Calculated properties

Task: estimate the GGA-PBEsol result for B20 CoSi (space group P213) (+2.4% uniaxial strain along [110], other dimensions held) (remark: without LO-TO splitting).
Answer: maximum zone-center phonon frequency (no LO-TO splitting) 427 cm-1
When unstrained CoSi (P213) is measured, the highest zone-centre phonon is 420 cm⁻¹ (single crystal, infrared reflectivity).

Task: estimate the PET-MAD-S 1.6 (machine-learned potential) result for Zn5S2Se2Te (space group R3m, No. 160).
Answer: lowest zone-center optical phonon frequency (negative if imaginary) 38.58 cm-1

Q: What does r²SCAN give for Sc2Zn6Sn3 (space group P-62m)?
A: The interband contribution to ε2 at 3 eV is 20 and the interband contribution to ε2 at 5 eV is 6.6.

Task: estimate the r²SCAN result for ferroelectric tin thiohypodiphosphate.
Answer: modulus of rigidity (G) 10 GPa and elastic modulus 25 GPa

Q: What does r2SCAN+rVV10 give for CuInS2(101) [I-42d]/Ge(110) [Fd-3m], fit 2?
A: The work of separation (WoS) is 1.16 J/m², the minimum distance across the interface d_min is 2.31 Å and the dipole potential step across the interface is 0.382 eV.

Task: estimate the r²SCAN result for LiAlB14 (space group Imma, No. 74).
Answer: modulus of rigidity (G) 200 GPa, elastic modulus 450 GPa, Poisson ratio 0.13, density 2.51 g/cm³, bulk modulus of elasticity 199 GPa and universal anisotropy 0.20
In experiments on it, the density is 2.46 g/cm³ (orthorhombic, 300 K).

Task: estimate the r²SCAN result for Gd2Pd6Si (space group R-3m).
Answer: electric field gradient Vzz at Gd 1.88 ×10²¹ V/m², asymmetry parameter η of the Gd EFG tensor 0.00, Gd quadrupolar coupling magnitude 57.6 MHz, max. NQR freq. (Gd) 28.8 MHz, electric field gradient Vzz at Pd -8.35 ×10²¹ V/m² and asymmetry parameter η of the Pd EFG tensor 0.76

Task: estimate the r²SCAN result for Sr5V2N6 (space group C2/c, No. 15).
Answer: E above hull 66 meV per atom, E_coh 4.80 eV per atom and density 4.59 g/cm³

Task: estimate the r2SCAN+rVV10 shifted to the HSE06 gap result for InPuCl5 (space group C2/c, No. 15).
Answer: n at 589 nm along the indicatrix axis 39° from the crystallographic c axis 1.97, refractive index along the b axis at 589 nm 1.97 and index of refraction at 15° to the a-axis for a wavelength of 589 nm 2.04

Task: estimate the the RPA on formation and cohesion (on r2SCAN's orbitals) result for phosphorus pentaselenide (P2Se5) (space group Fdd2, No. 43).
Answer: RPA cohesive energy 2.66 eV per atom and ΔEf^RPA -0.01 eV per atom

Q: What does HSE give for Ni2Ge3O8 (space group C2/m, No. 12)?
A: The volume per atom is 10.2 Å^3/atom.

Q: What does r²SCAN give for CaHfRh4Si4 (space group P4/mmm)?
A: The calcium 3d density of states at the Fermi energy per eV per calcium atom is 0.10, the hafnium 5d density of states at the Fermi energy per eV per hafnium atom is 0.56, the rhodium 4d density of states at the Fermi energy per eV per rhodium atom is 0.18 and the silicon 3p density of states at the Fermi energy per eV per silicon atom is 0.10.

Task: estimate the PET-OMat-S (machine-learned potential) result for Pb4CdSe2Te3 (space group R3m).
Answer: lowest zone-center optical phonon frequency (negative if imaginary) 25.84 cm-1

Task: estimate the r²SCAN result for VCrPt4 (space group Pmmm, No. 47) (+3% uniaxial strain along [010]) (remark: doubtful).
Answer: volume per atom 14.7 Å^3/atom

Task: estimate the PBEsol + SOC result for Sc8Te (space group P-62m, No. 189).
Answer: superconducting transition temperature for μ* = 0.10 0.24 K and superconducting transition temperature for μ* = 0.16 0.00 K

Q: What does r2SCAN + SOC give for mobile electrons in half-Heusler NbIrGe (remark: The undoped crystal's own electrons and holes change the coefficient by 10 μV/K or more up to 10¹⁸ per cm³ at 900 K, and the second set's often at heavier doping and lower temperature too. Those values hang on the gap, and on giving electrons and holes the same relaxation time. HSE06 gives these bands a gap of 1.27 eV)?
A: The thermoelectric power at room temperature and a carrier density of 1e+18 cm⁻³ is -426 μV K⁻¹, the thermoelectric power at room temperature and a carrier density of 1e+19 cm⁻³ is -234 μV K⁻¹, the thermoelectric power at room temperature and a carrier density of 1e+20 cm⁻³ is -83 μV K⁻¹ and the thermoelectric power at room temperature and a carrier density of 1e+21 cm⁻³ is -26 μV K⁻¹.

Task: estimate the r²SCAN result for Ti2Nb2VB6 (space group Cmmm, No. 65).
Answer: reflectivity at 450 nm 46 %, reflectivity at 550 nm 47 %, reflectivity at 633 nm 51 % and reflectivity at 650 nm 51 %

Task: estimate the r²SCAN result for CaZn2F6 (space group C2/m, No. 12).
Answer: ΔE(VB1–VB2) 0.04 eV

Task: estimate the r²SCAN result for stannite CuZn2InS4 (space group I-42m).
Answer: compression modulus 76 GPa

Task: estimate the DSH result for NaBaAgGeS4 (space group I-4, No. 82) (on the lattice of NaBaAgSnS4).
Answer: calculated minimum direct band gap 3.508 eV

Task: estimate the r²SCAN result for Zr4CP2N (space group P-3m1, No. 164).
Answer: electric field gradient Vzz at C 0.31 ×10²¹ V/m², asymmetry parameter η of the C EFG tensor 0.00, electric field gradient Vzz at P -0.59 ×10²¹ V/m², asymmetry parameter η of the P EFG tensor 0.00, electric field gradient Vzz at N -0.08 ×10²¹ V/m² and asymmetry parameter η of the N EFG tensor 0.00

Q: What does r²SCAN give for Dy3Ir3Ga8 (space group Immm, No. 71)?
A: The bare Drude plasma energy is 2.96 eV, the lowest of the three principal unscreened plasma energies is 2.19 eV, the lowest plasmon excitation energy is 14.63 eV, the solar absorptivity of the opaque material is 46 %, the visible light transmittance of a 10 nm film is 23 % and the spectral width of the hyperbolic regime is 0.00 eV.

Task: estimate the r2SCAN+rVV10 result for BiOCl(001) covered by Ag(111).
Answer: film–substrate separation 2.83 Å

Task: estimate the r²SCAN result for BaNi3 (space group R-3m) (+2% uniaxial strain along [0001]).
Answer: lowest zone-center optical phonon frequency (negative if imaginary) 44.49 cm-1

Task: estimate the r²SCAN result for MoNi5 (space group Cmmm, No. 65).
Answer: lattice constant a 3.566 Å, b lattice parameter 10.54 Å, cell length c 3.578 Å, density 9.621 g/cm³, average nearest-neighbor distance ⟨dNN⟩ 2.483 Å and smallest interatomic separation 2.481 Å

Q: What does r2SCAN+D3(BJ) give for C28H32CdO9 (space group C2)?
A: The CBM effective mass is 3.22 m_e.

Task: estimate the GGA-PBEsol result for In2GaAlN4 (space group Imm2, No. 44).
Answer: CBM effective mass 0.12 m_e

Task: estimate the PET-OMAD-S (machine-learned potential) result for BiInTe2 (space group R-3m, No. 166).
Answer: elastic modulus C44 35.10 GPa, ν (Hill average) 0.295, longitudinal wave velocity of the polycrystalline aggregate 2.817 km s⁻¹, transverse elastic wave velocity in the polycrystal 1.519 km s⁻¹ and Debye temperature (elastic) 159.4 K

Q: What does HISS give for MgZn4S4Te (space group R3m)?
A: The calculated band gap is 1.65 eV.

Q: What does r²SCAN give for Hf2RhAu6 (space group C2/m, No. 12)?
A: The real permittivity ε′ at 633 nm is 5.1 and the Im(ε) at 633 nm is 22.

Task: estimate the r2SCAN+rVV10 result for AuRuF7 (space group C2/c, No. 15).
Answer: net spin moment 0.00 μ_B/atom

Q: What does r²SCAN give for Sc4PdGa3 (space group P4/mmm, No. 123)?
A: The ρλ product along the least favorable axis is 42.7 ×10⁻¹⁶ Ω m².